DFT results

At the r²SCAN level, CaGaGe (space group P63/mmc) shows a width of the hyperbolic range of photon energy of 0.00 eV, a chroma C* of 2, a lightness L* of 76.8, a redness a* of 1, a yellowness b* of 1 and a least plasma energy over polarisations of 1.83 eV. According to GFN1-xTB (tight binding), ordered W0.5Mo0.5S2 (space group P-6m2, #187) (ε_biax = +4.5% in the (0001) plane, all other strains zero) (remark: doubtful: it relaxed to a cell whose proportions differ from the given one's by over 8%) has a theoretical smallest direct gap of 0.672 eV. Experimentally, unstrained W0.5Mo0.5S2 (alloy, P63/mmc) has a smallest direct gap of 1.92 eV (80 K, reflectance). According to r2SCAN+rVV10 shifted to the HSE06 gap, ordered Rb1.5K0.5WS4 (space group P-3m1, #164) has an onset of direct absorption at 1 per μm of 3.12 eV, a theoretical onset above band gap of 0.18 eV, an onset of direct absorption at 10 per μm of 3.19 eV, a direct absorption at 589 nm of 0.00 per μm and an efficiency of an ideal solar cell 0.5 μm thick by direct absorption of 3.4 %. At the r2SCAN+rVV10 level, amorphous Ge50Si8Se42 (remark: a learned potential made the glass) shows a density of 4.64 g/cm³. At the r²SCAN level, amorphous Zr0.77P0.23 alloy (remark: a learned potential made the glass; not converged) shows a thermopower at 300 K of 1.0 μV/K. At the r²SCAN level, Ag3Te (space group I4/mmm) shows a unscreened plasma energy of free electrons of 3.11 eV, a least unscreened plasma energy over polarisations of 2.98 eV, a lowest plasmon of 12.07 eV, a sunlight absorbed by an opaque piece of 51 %, a daylight through a 10 nm film of 24 % and a width of hyperbolic range of 0.00 eV. At the r2SCAN+U level, SrZnFe(PO4)2 (space group P-1, #2) shows a net moment of 0.0 μB per atom. According to r²SCAN, Sc6As5Te (space group C2/m, #12) has a reflectance (450 nm) of 40 %, a reflectance (550 nm) of 41 %, a reflectance (633 nm) of 39 % and a reflectance (650 nm) of 39 %.